DFT results

Compound; Space group; System; Theory; Remark; Theoretical E_gap [eV]; experimental value
β-TeO2; Pbca; -; HSE06 hybrid DFT; -; 3.42; optical gap = 3.7 eV (optical absorption)
CaF2; Fm-3m, cubic; (001) plane strained biaxially by -1.5%, remaining dimensions unchanged; GW (G0W0 from PBE); -; 10.74; unstrained CaF2 (Fm-3m): band gap = 11.8 eV
RbCaRhH6; R3m, rhombohedral; start: r²SCAN; GW (G0W0 from r²SCAN); -; 5.39; -
Na3LuTiO5; P1, triclinic; -; HSE06 hybrid DFT; -; 4.98; -
ScGa2Al3N6; Cm, monoclinic; -; DFT (PBE); -; 2.93; -
YThS2; R-3m, rhombohedral; -; r2SCAN meta-GGA; -; 0.00; -
AgPd2S3; P-3m1; -; HSE06 hybrid DFT; -; 0.54; -
half-Heusler LiMgAs; -; -; LDA+SOC; -; 1.16; -
Ba4ZrB9N9F12; C2, monoclinic; -; DD-r²SCANH with spin-orbit coupling; -; 7.56; -
PtSe2; -; atomically thin sheet, bilayer, parallel stacking, Se over Se; HSE06@PBE; -; 1.35; -
NaMgSb; P4/nmm, tetragonal; -; HSEsol; -; 1.59; -
Zn3Te2I2; P-4m2, tetragonal; -; G0W0 with spin-orbit coupling; -; 2.92; -
CaSiN2; P212121; -; HSE06 hybrid DFT; -; 5.36; CaSiN2 (Pbca): optical gap = 4.5 eV (at an unstated temperature, by diffuse reflectance)
CsUO3Cl; P21/m; -; r²SCAN+rVV10; -; 2.11; -
TmLuO3; R32, rhombohedral; -; DFT (PBEsol); 4f levels left out; 4.20; -
BeBrCl; Ima2; +2% uniaxial strain along [001], other dimensions held; GLLB-SC; -; 9.43; -
La2CeO5; R-3m, rhombohedral; -; HSE06 hybrid DFT; -; 3.57; -
Ba2ZnCl6; P21/c; -; HSE06 hybrid DFT; -; 6.07; -
Cs2Pa(O2)F5; C2/c, monoclinic; -; HSE06 hybrid DFT; -; 4.01; -
LiTaO3; Pnma, orthorhombic; -; DFT (PBE); -; 2.69; LiTaO3 (R3c): band gap = 4.7 eV
Ga2AsSeCl; Pmn21, orthorhombic; -; HSE06 hybrid DFT; -; 2.15; -
Rb2AgCrF6; Fm-3m, cubic; -; r²SCAN+U; -; 3.48; -
Y3InSb4O16; P2, monoclinic; -; HSE06 hybrid DFT; -; 3.63; -
RbAuCl2; C2/m; -; r²SCAN+rVV10; -; 3.48; -